Calculated properties

## Br2Fr2I4Po (No. 139)
DFT (r2SCAN) results
formation energy: -1.1 eV/atom

## Sc2PCl2 (R-3m)
r2SCAN+rVV10 results
intermediate-to-maximum principal plasma frequency ratio: 1

## Cl6Rb2S (No. 225)
r2SCAN+rVV10 results
net magnetization: 0.0 Bohr magnetons per atom

## TeI2 (C2/m)
r2SCAN+rVV10 results
m*_DOS,e: 0.98 mₑ
minimum directional electron effective mass: 0.19 mₑ
electron effective mass in the heaviest direction: 4.00 mₑ
energy separation to the next conduction band at the CBM: 0.59 eV
hole density-of-states effective mass: 1.20 mₑ
minimum eigenvalue of the hole effective-mass tensor: 0.55 mₑ

## Cl2Cs2F3Pd (No. 139)
DFT (r2SCAN) results
volumetric mass density: 3.77 g/cm³
atomization energy per atom: 3.35 eV/atom

## Li2Th3As2O4 (I4/mmm)
DFT (r2SCAN) results
formation energy: -2.9 eV/atom

## Al3Cl16Li3Si (No. 218)
r2SCAN, of the electrons alone, at long wavelengths results
refractive index: 1.535
optical anisotropy Δn: 0.000

## AgF5Mg (No. 11)
DFT (r2SCAN) results
formation energy: -2.2 eV/atom

## NbSeS (P63mc)
r2SCAN+rVV10 results
volumetric mass density: 5.40 g/cm³
energy relative to competing phases: 10 meV per atom
atomization energy per atom: 5.30 eV/atom
DOS at EF: 0.44 per eV per atom

## CoNi3Si6Ti2 (No. 38)
MACE-MPA-0 (machine-learned potential) results
remark: doubtful: it relaxed to a cell whose proportions differ from the given one's by over 8%
frequency of the lowest Γ-point optical mode (negative values denote imaginary frequencies): 66.21 cm^-1

## AuCaCsHg3 (No. 156)
DFT (r2SCAN) results
formation energy: -0.4 eV/atom

## AgBiF4 (No. 141)
hybrid DFT (HSE06) results
computed smallest direct band-gap energy Eg,dir: 4.84 eV

## Pt4Sb4Zr3 (No. 121)
DFT (r2SCAN) results
volumetric mass density: 10.03 g/cm³
energy relative to competing phases: -110 meV per atom
atomization energy per atom: 5.56 eV/atom

## ClGe2La3 (No. 71)
DFT (r2SCAN) results
cell volume per atom: 30 Å³/atom

## InO6OsTc (No. 113)
DFT (r2SCAN) results
energy change from FM to the most stable non-FM ordering: -155 meV per magnetic atom

## Ag2As2CuK3 (No. 12), gap: HSE06, wavelength: 589, thickness: 500
DFT (r2SCAN) results
computed Kane energy parameter of the lowest vertical band-to-band transition: 1.64 eV

## P2Si3 (No. 12)
DFT (r2SCAN) results
averaged effective mass of the heavier carrier type (electron or hole): 0.42 mₑ

## Cl3Sn (No. 146)
r2SCAN+rVV10 results
volumetric mass density: 3.28 g/cm³
energy relative to competing phases: -6 meV per atom
atomization energy per atom: 3.05 eV/atom

## Pd2PtZn3 (Cmmm), (131) surface
PET-MAD results
adsorption energy of intact CH4 from a machine-learned potential, with geometries optimized by the same potential: -0.12 eV
CH4 dissociation final-state energy EFS (adjacent fragments, ML potential energies and geometries): 0.48 eV

## rhombohedral Al4C3 (R-3m), +0.8% uniaxial strain along [0001]
DFT-PBEsol results
cell volume per atom: 12 Å³/atom
expt.: unstrained Al4C3 (R-3m): volume = 11.42 Å³/atom (diffraction)

## BrClHg2P (No. 12)
hybrid DFT (HSE06) results
computed smallest direct band-gap energy Eg,dir: 2.80 eV

## S4TaTl3 (No. 217)
vdW-DF-cx results
volumetric mass density: 6.94 g/cm³
energy relative to competing phases: -17 meV per atom

## Zn3Te2S (I-4m2)
r2SCAN+rVV10 results
cell volume per atom: 25 Å³/atom

## Mg2Ir5B2Sb (P4/mbm)
a learned potential, on slabs that it relaxed and DFT didn't results
weighted surface energy ⟨γ⟩ from the Wulff construction (slabs optimised with an ML potential, not with DFT): 1.86 J/m2
area fraction of the dominant facet family in the Wulff shape (MLIP-relaxed slabs, no DFT relaxation): 35 %
flatness of the equilibrium crystal shape from slabs relaxed with a machine-learning potential rather than DFT: 1
Wulff shape elongation (MLIP-relaxed slabs, no DFT relaxation): 1.06
Wulff particle sphericity Ψ (surface slabs relaxed by a machine-learning force field, not DFT): 0.95

## Cu3Au-type Pd3Sn
PET-OMAD-S (machine-learned potential) results
cell volume per atom: 16 Å³/atom
expt.: volume = 15.71 Å³/atom (diffraction)

## w-BN (P63mc)
revPBE results
hole effective mass (harmonic mean over directions): 0.699 mₑ

## PtHf2Se4S2 (P3m1)
r2SCAN+D4 results
formation energy: -1.3 eV/atom

## AgGeSc (No. 216)
r2SCAN+rVV10 results
bulk modulus K: 97 GPa

## Pb3SnSe3Br2 (P3m1)
hybrid DFT (HSE06) results
computed band gap: 1.1 eV

## SbCl3 (butter of antimony) (No. 194)
r2SCAN+rVV10 results
cell volume per atom: 31 Å³/atom

## low cristobalite (silicon(IV) oxide), (100) slab, 5.0 Å thin film
BKS (force field) results
surface formation energy: 1.9 J/m2
expt.: SiO2 (phase not stated): mean surface energy = 0.287 J/m²

## Au2BaZn3 (No. 63)
DFT (r2SCAN) results
volumetric mass density: 9.69 g/cm³
atomization energy per atom: 2.71 eV/atom
DOS at EF: 0.41 per eV per atom